| formula | symmetry | system | functional | remark | result | measured |
|---|---|---|---|---|---|---|
| Mg2NiAu | Fm-3m, cubic | - | MS2 | - | N(E) within ~0.2 eV of EF 0.438 states/eV per atom; average vF 7.901 10⁵ m/s | - |
| Pd2AgCu3 | P4/mmm, tetragonal | - | WC | - | N(E) within ~0.2 eV of EF 0.251 states/eV per atom | - |
| SrIrGe3 | I4mm, tetragonal | -0.75% uniaxial strain along [110] | r2SCAN | - | N(E) within ~0.2 eV of EF 0.324 states/eV per atom; energy difference ΔE with respect to the unstrained lattice 0.456 meV per atom; stress along the uniaxial loading direction (positive for tension) -0.860 GPa | - |
| CaCu2Si (11-20) | R-3m, rhombohedral | 8.1 Å film | PBEsol | - | N(E) within ~0.2 eV of EF 0.399 states/eV per atom | - |
| Mo3Rh4Ir | Cmm2, orthorhombic | - | PBEsol | - | N(E) within ~0.2 eV of EF 0.947 states/eV per atom; modulus of rigidity (Hill average) 138.6 GPa; Hill-averaged Young's modulus 360.4 GPa; Poisson's ratio (Voigt–Reuss–Hill average) 0.300; longitudinal sound speed in the polycrystalline material 6.109 km/s; isotropic aggregate VS 3.264 km/s | - |
| Ta2Nb2CN3 | Cm, monoclinic | - | PBEsol | - | N(E) within ~0.2 eV of EF 0.315 states/eV per atom | - |
| Ba3SnCl2 | - | slab model of the (010) surface, about 10 Å thick (on the ordered crystal's own axes) | BLYP | - | N(E) within ~0.2 eV of EF 0.321 states/eV per atom | - |
| SrBaTiVO6 | F-43m | on the lattice of SrBaZrVO6 | r2SCAN | - | N(E) within ~0.2 eV of EF 0.322 states/eV per atom; spin polarization around the Fermi energy 100 %; maximum site-projected spin moment 0.988 Bohr magnetons | - |
| rock-salt InAs | Fm-3m, cubic | - | MS0 | - | N(E) within ~0.2 eV of EF 0.547 states/eV per atom; average vF 8.728 10⁵ m/s | - |
| AuAl (010) | Pnma, orthorhombic | 5.3 Å film | HSE06 | - | N(E) within ~0.2 eV of EF 0.239 states/eV per atom | - |
| MnGa4 | Im-3m | - | HSE06 | not the ground state | N(E) within ~0.2 eV of EF 0.223 states/eV per atom; spin polarization around the Fermi energy 64.46 %; maximum site-projected spin moment 1.589 Bohr magnetons | ordered moment 0.8 μB (for Mn, at 1.5 K, by neutron powder diffraction, on a polycrystal) |
| ZrTiSe2Te2 | P2/m, monoclinic | - | HSE12 | - | N(E) within ~0.2 eV of EF 0.094 states/eV per atom | - |